First-principles data

At the MACE-MPA-0 (machine-learned potential) level, BSi₂P (I4̄2d) shows a volume of 15.0 A^3/atom.

According to r2SCAN meta-GGA, IrZn₈ (I4/mmm) has a volume of 13.8 A^3/atom.

At the r2SCAN+rVV10 level, WMo₂Te₆ (P2₁/m) shows a volume of 26.2 A^3/atom.

At the r2SCAN meta-GGA level, BaPd₂BiAs (P2₁/m) shows a volume of 23.9 A^3/atom.

At the PET-MAD-S 1.6 (machine-learned potential) level, CsClF₂ (P6₃/mmc) shows a volume of 29.9 A^3/atom.

At the r2SCAN meta-GGA level, PbGe₄ (R3m) shows a volume of 26.4 A^3/atom.

At the MACE-MPA-0 (machine-learned potential) level, Ag₂PbSiO₄ (I4̄) shows a volume of 15.0 A^3/atom.

At the optPBE-vdW level, silicon carbide (SiC) (Ama2) shows a volume of 11.5 A^3/atom. As measured, SiC (24-layer polytype, R3m) has a volume of 10.37 Å³/atom (diffraction).